According to r2SCAN+U, harmonic, cubic Cu6CoO8Cl in Fm-3m (element: Co) has a lowest optical phonon at Γ (negative if imaginary) by r2SCAN+U of 84 cm⁻¹, a highest phonon at Γ without the LO shift by r2SCAN+U of 624 cm⁻¹, a lowest phonon among the waves that double the cell (negative if imaginary) by r2SCAN+U of 81 cm⁻¹, a most imaginary phonon (negative, or 0 if there is none) by r2SCAN+U of 0 cm⁻¹, a top of the phonon spectrum by r2SCAN+U of 628 cm⁻¹ and a mean phonon frequency by r2SCAN+U of 335 cm⁻¹.
At the SevenNet-0 (machine-learned potential) level, tetragonal La2FeAlO6 in I4/m (under biaxial strain of -1.5% in the (001) plane) (remark: not the ground state) shows a volume of 11.5 Å³ per atom.
According to r²SCAN, monoclinic PdRu2O4 in P21/c has a formation energy of -0.94 eV per atom.
At the r²SCAN level, cubic TiCo2Zn in Fm-3m shows a net magnetic moment of 0.00 μB per atom.
At the r²SCAN level, trigonal AgTaMoO6 in P-31c shows a hole mass (in the ab plane) of 1.4 m_e and a hole mass (along c) of 0.77 m_e.
According to r²SCAN, Sr3Ga2Ge3 in Cmcm has a mean interband ε2 from 800 to 2500 nm of 19.
At the r2SCAN+rVV10 level, monoclinic HfTi2O6 in Cm shows a calculated band gap of 2.78 eV.
At the HSE level, monoclinic Fe2AsP3 in Pm shows a calculated least direct gap of 1.85 eV and a calculated band gap with spin-orbit coupling of 1.30 eV.
According to r²SCAN, ScZrGa6 in P4/mmm has an electrons per atom (filled shells, Sc 3d) of 2.1, a band centre from the Fermi level (filled shells, Sc 3d) of -2.53 eV, an electrons per atom (filled shells, Zr 4d) of 3.3, a band centre from the Fermi level (filled shells, Zr 4d) of -2.80 eV, an electrons per atom (filled shells, Ga 4s) of 1.1 and a band centre from the Fermi level (filled shells, Ga 4s) of -6.66 eV.
According to r²SCAN, monoclinic MgPd8P2 in C2/m has a unscreened plasma energy of free electrons of 4.02 eV, a least unscreened plasma energy over polarisations of 3.62 eV, a lowest plasmon of 15.46 eV, a plasmonic quality −ε1/ε2 at 633 nm of 0.24, a sunlight absorbed by an opaque piece of 39 % and a daylight through a 10 nm film of 28 %.
At the r2SCAN+rVV10 level, a (210) slab of cubic Sr3LaP3 in P213 (outermost layer SrLa, subsurface P) shows a surface energy of 1.05 J/m².
According to r2SCAN with HSE06 band edges, Mg on Al's site in CuAlSeS in I212121 (in the growth that favours it most) has a formation energy with Fermi level at valence band top (charge 0) of 1.18 eV and a formation energy with Fermi level at valence band top (charge -1) of 1.33 eV.
At the r2SCAN+rVV10 level, a film of Ta2N(10-10) [P-31m] on YNi2(100) [Fd-3m] shows a work of separation of 4.23 J/m², a shortest distance across of 2.45 Å and a contact potential of 0.217 eV.
At the r²SCAN level, trigonal Mn2PtSb6 in P-31m shows a mean Bader charge (Mn) of 0.49 e, a mean Bader charge (Pt) of -0.79 e and a mean Bader charge (Sb) of -0.03 e.
According to r²SCAN, monoclinic YFe3Al9 in C2/m (remark: metallic, and in good metals electrons carry most of the heat) has a bulk over shear modulus of 1.32, a longitudinal sound speed of 7.28 km/s, a transverse sound speed of 4.47 km/s, a mean sound speed of 4.93 km/s, a Debye temperature of 595 K and a minimum lattice thermal conductivity of 1.5 W/(m K).
According to r2SCAN+rVV10, Al-Hf-Ta-O glass (cation ratio Al:Hf:Ta = 40:36:24) (remark: a learned potential made the glass) has a mean Born charge (Al) of 3.05 e, a mean Born charge (Hf) of 4.90 e, a mean Born charge (O) of -2.26 e and a mean Born charge (Ta) of 5.56 e.
At the r2SCAN+rVV10 level, orthorhombic GaAlN2 in Pna21 shows a bulk modulus of 207 GPa.
At the r2SCAN+rVV10 shifted to the HSE06 gap level, rhombohedral Tl2Hf(BO3)2 in R-3m shows a refractive index at long wavelengths of 2.05, an electronic permittivity of 4.22, a refractive index at 589 nm of 2.11, a birefringence at long wavelengths of 0.110, a birefringence at 589 nm of 0.122 and a Abbe number of 25.
At the r²SCAN level, orthorhombic Cu2GeTe2S in Imm2 shows a plasma frequency of 1.97 eV, a rms Fermi velocity of 4.10 ×10⁵ m/s, a resistivity times mean free path of 55.4 ×10⁻¹⁶ Ω m², a lowest plasma frequency of 1.39 eV, a highest plasma frequency of 2.66 eV and a resistivity times mean free path along best axis of 34.6 ×10⁻¹⁶ Ω m².
According to r2SCAN+rVV10, Si-Mg-Ti-O glass (cation ratio Si:Mg:Ti = 54:26:20) (remark: a learned potential made the glass) has a Cahill-Pohl minimum thermal conductivity at 300 K of 1.1 W/(m K), a Cahill-Pohl minimum thermal conductivity at high temperature of 1.3 W/(m K), a longitudinal speed of sound of 6.18 km/s and a transverse speed of sound of 3.50 km/s.
According to r²SCAN, monoclinic Ba2ScAlO5 in Cm has an electron density of states mass of 0.75 m_e, an effective density of conduction states at 300 K of 1.6e+19 per cm³, a distance to the next conduction band of 0.26 eV, a hole mass of 3.2 m_e, a hole density of states mass of 6.5 m_e and an effective density of valence states at 300 K of 4.2e+20 per cm³.
According to r²SCAN, monoclinic Na2RuOsO6 in P21/c has a site moments (Ru) of 1.16 μB and a site moments (Os) of -0.96 μB.
According to r²SCAN, trigonal LiMgCr6GaC3 in P312 has a density of 4.88 g/cm³, an energy above competing phases of 131 meV/atom, a cohesive energy of 4.10 eV/atom and a states at Fermi level of 0.14 per eV per atom.
At the CHGNet 0.3.0 (machine-learned potential) level, K2NiF4-type Ca2GeO4 in I4/mmm shows a volume of 12.1 Å³ per atom. In the lab, Ca2GeO4 (Pnma) shows a volume of 14.46 Å³/atom (295 K, diffraction).
At the r2SCAN+rVV10 level, trigonal YH2Br in P-3m1 (300 K) shows a lattice thermal conductivity (a) of 13 W/(m K), a lattice thermal conductivity (b) of 13 W/(m K) and a lattice thermal conductivity (c) of 1.8 W/(m K).
At the r²SCAN level, cubic Cs2NaTlF6 in Fm-3m (remark: without LO-TO splitting) shows a highest zone-center phonon frequency of 456 cm⁻¹.
At the r²SCAN level, monoclinic Zr8C4N3 in C2/m shows a states at the Fermi level per eV per atom of its element (Zr 4d) of 0.35, a states at the Fermi level per eV per atom of its element (C 2p) of 0.11 and a states at the Fermi level per eV per atom of its element (N 2p) of 0.088.
At the r2SCAN+rVV10 level, orthorhombic CdSnSbP in I212121 shows a mean Bader basin volume (Cd) of 23.8 Å³, a mean Bader basin volume (Sn) of 26.4 Å³, a mean Bader basin volume (Sb) of 37.9 Å³ and a mean Bader basin volume (P) of 29.8 Å³.
According to r²SCAN, the neutral point defect Ag_Pt in monoclinic Mo9Pt2Ag in P2/m (24 atoms/cell) has a density of states within about 0.4 eV of the Fermi level of 0.708 states/eV per atom.
At the r²SCAN level, BaRh2B2N in I4/mmm shows a resistivity times mean free path along worst axis of 135 ×10⁻¹⁶ Ω m².
At the PBEsol, with HSE06's band energies level, trigonal TmAgSe2 in P-3m1 (carriers: holes) shows a hole mobility from full matrix elements, along the best axis of 57 cm²/(V s), a hole mobility in the basal plane, where the crystal is tetragonal, trigonal or hexagonal of 57 cm²/(V s), a hole mobility along c, where the crystal is tetragonal, trigonal or hexagonal of 38 cm²/(V s), a weighted hole mobility, the mobility times the density-of-states mass to the power 3/2 of 34 cm²/(V s), a momentum relaxation time of holes of 13 fs and a size of the Seebeck coefficient with 10¹⁸ holes per cm³, by that model of 450 μV/K.
According to r2SCAN + spin-orbit coupling, n-type conduction in tetragonal CaAu2O4 in I41/a has a Seebeck coefficient at 300 K (doping 1e+18 per cm³) of -629 μV/K, a Seebeck coefficient at 300 K (doping 1e+19 per cm³) of -431 μV/K, a Seebeck coefficient at 300 K (doping 1e+20 per cm³) of -237 μV/K and a Seebeck coefficient at 300 K (doping 1e+21 per cm³) of -75 μV/K.